| Compound | Symmetry | Case | Functional | Remark | Result | lab value |
|---|---|---|---|---|---|---|
| TiMo15 | Pm-3m | - | HSE06 | - | mean atomic volume 15.4 Å^3/atom | - |
| wurtzite AlAs | P6$_{3}$mc | +2% uniaxial strain parallel to [0001] | PBEsol | - | mean atomic volume 23.2 Å^3/atom | unstrained AlAs (F-43m): volume = 22.67 Å³/atom (diffraction) |
| AlTiSiN | P6$_{3}$mc | (10$\bar{1}$0) face, 4.9-Å-thick slab | HSE06 | doubtful: the gap is so narrow that the bands may be crossed or inverted | theoretical minimum vertical band gap 0.125 eV | - |
| ZnGa$_{3}$ | Cm | spin-orbit: if heavy | r2SCAN with the coupling to phonons | - | Sommerfeld coefficient γ (r2SCAN, SOC-corrected where applicable) 4.00 mJ/(mol K²) | - |
| Ni6ZnSnN2 | P4/mmm | - | r²SCAN | - | crystallographic density D$_{x}$ 8.59 g/cc; decomposition energy (negative if stable) 38 meV per atom; E$_{coh}$ 4.33 eV/atom; N(E$_{F}$) 0.34 per eV per atom | - |
| K$_{2}$Zr(IO$_{3}$)$_{6}$ | R$\bar{3}$ | T/K = 300 | r²SCAN | - | lattice thermal conductivity along the a axis 1.3 W/m-K; LTC along the b-axis 1.3 W/m-K; lattice thermal conductivity along the c axis 1.2 W/m-K | - |
| CuMn$_{2}$O$_{6}$ | P$\bar{3}$1m | - | r2SCAN+U+rVV10 | - | rigidity modulus 79 GPa; modulus of elasticity in tension 206 GPa | - |
| La$_{3}$Ni$_{2}$Ag$_{4}$ | C2/m | - | r²SCAN | - | L* 79; CIELAB a* 2; colour coordinate b* 0.00; colour coordinate C* (CIELAB) 2 | - |